Cu substituting for Zn in HgZnSeTe (R3m) (1 in 7) was studied in HSE06, where its calculated gap between filled and empty levels equals 0.000 eV and its largest spin moment on one atom equals 0.169 μB. Within PBEsol, CaYPo$_2$ (R$\bar{3}$m, No. 166) is found to have a phonon-limited resistivity at 300 K of 57.4 μΩ cm. Within PBE, NiSO4·H2O (C2/c) is found to have a magnetic moment of 0.00 μB per atom. Within r2SCAN, SrAl$_2$Ge$_2$ (P$\bar{3}$m1, No. 164) (keeping the CaAl$_2$Ge$_2$ lattice) is found to have a density of states within about 0.2 eV of the Fermi level of 0.077 states/eV per atom. elemental iodine (I) (C2/m, No. 12) was studied in r2SCAN+D3, where its volume equals 42.2 Å³ per atom. As measured, I (Cmce) has a volume of 42.63 Å³/atom (diffraction). Within PBE, TaRe (Pm$\bar{3}$m, No. 221) is found to have a bulk modulus of 284 GPa. PbFeO$_4$ (P2/c, No. 13) was studied in r2SCAN+U, where its density equals 7.84 g/cm³ and its energy above competing phases equals 118 meV/atom. Within r2SCAN+U+rVV10, CsMoCl$_3$ (Cmcm, No. 63) is found to have a volume of 29.5 Å³ per atom.